Computed values

We ran r2SCAN on Tb2Co2I (P63/mmc) and found that its distance to the convex hull is 0.0 meV atom⁻¹, its density of states at the Fermi level is 0.44 per eV per atom, its bare Sommerfeld coefficient is 5.15 mJ/(mol K²), its mass density is 7.99 g/cm3, its net magnetic moment excluding 4f moments is 2.75 μB per formula unit and its heat of formation with spin-orbit effects included is -0.618 eV atom⁻¹.

When CaCu₄Si₂ (No. 140) is calculated with r2SCAN, the distance to the convex hull is 36 meV atom⁻¹, the cohesive energy is 4.13 eV atom⁻¹, the density of states at the Fermi level is 0.26 per eV per atom, the bare Sommerfeld coefficient is 4.34 mJ/(mol K²) and the mass density is 5.70 g/cm3.

When Pt₂Zn₃ (No. 12) is calculated with r2SCAN, the distance to the convex hull is 62 meV atom⁻¹, the cohesive energy is 3.66 eV atom⁻¹, the density of states at the Fermi level is 0.31 per eV per atom, the bare Sommerfeld coefficient is 3.60 mJ/(mol K²), the mass density is 13.63 g/cm3 and the heat of formation with spin-orbit effects included is -0.474 eV atom⁻¹.

When TaNbW (No. 42) is calculated with r2SCAN, the distance to the convex hull is 45 meV atom⁻¹, the cohesive energy is 7.48 eV atom⁻¹, the density of states at the Fermi level is 0.93 per eV per atom, the bare Sommerfeld coefficient is 6.60 mJ/(mol K²), the mass density is 14.73 g/cm3 and the heat of formation with spin-orbit effects included is -0.023 eV atom⁻¹.

We ran r2SCAN on Ti₄Rh₇Si₆ (No. 229) and found that its distance to the convex hull is 47 meV atom⁻¹, its cohesive energy is 5.92 eV atom⁻¹, its density of states at the Fermi level is 0.34 per eV per atom, its bare Sommerfeld coefficient is 13.6 mJ/(mol K²) and its mass density is 7.46 g/cm3.

We ran r2SCAN+rVV10 on NbS₂ (No. 160) and found that its distance to the convex hull is 28 meV atom⁻¹, its cohesive energy is 5.51 eV atom⁻¹, its density of states at the Fermi level is 0.51 per eV per atom, its bare Sommerfeld coefficient is 3.57 mJ/(mol K²) and its mass density is 4.43 g/cm3. Measurements on NbS2 (P63/mmc) find a Sommerfeld coefficient of 18.39 mJ/(mol K²) (below 10 K, from the heat capacity, on a polycrystal). Measurements on NbS2 (phase not stated) find a cohesive energy of 5.68 eV per atom. Measurements on NbS2 (rhombohedral, R3m) find a density of 4.4 g/cm³ (298 K).

We ran r2SCAN on melilite-type Ho₂Be₂SiO₇ and found that its C_V,m at 50 K is 24 J/(mol K), its C_V,m at 100 K is 67 J/(mol K), its C_V,m at 200 K is 143 J/(mol K), its C_V,m at 298 K is 194 J/(mol K), its C_V,m at 600 K is 262 J/(mol K) and its C_V,m at 1000 K is 284 J/(mol K).

We ran PBEsol+DMFT on ScCoFeGe₂ (No. 22) and found that its Sommerfeld coefficient γ is 8.035 mJ/(mol K²).

We ran r2SCAN+rVV10 on Si₀.₇₅Zr₀.₂₅O₀.₆₈₇N₀.₈₇₅ glass (remark: a learned potential made the glass) and found that its phonon entropy at room temperature is 1.58 k_B per atom and its zero-point vibrational energy is 99.3 meV atom⁻¹.

When CaPt5P2 (Immm) is calculated with r2SCAN, the distance to the convex hull is 94 meV atom⁻¹, the cohesive energy is 5.36 eV atom⁻¹, the density of states at the Fermi level is 0.55 per eV per atom, the bare Sommerfeld coefficient is 10.40 mJ/(mol K²), the mass density is 13.49 g/cm3 and the heat of formation with spin-orbit effects included is -0.673 eV atom⁻¹.

When ordered AgIn₀.₅Al₀.₅Se₂ (No. 82) is calculated with r2SCAN+rVV10, harmonic, the edge wavenumber ratio ν_high/ν_low for the first gap in the r2SCAN lattice vibration spectrum (1 in the absence of a gap) is 1.13, the zero-point energy (ZPE) calculated with r2SCAN is 27.4 meV atom⁻¹ and the entropy of lattice vibrations at 298 K at the r2SCAN level is 164.4 J/(mol K).

When Zn2Sn2As3P (C2) is calculated with r2SCAN+rVV10, the C_V,m at 50 K is 61.6 J/(mol K), the C_V,m at 100 K is 121.6 J/(mol K), the C_V,m at 200 K is 171.2 J/(mol K), the C_V,m at 298 K is 185.6 J/(mol K), the C_V,m at 600 K is 196.0 J/(mol K) and the C_V,m at 1000 K is 198.4 J/(mol K).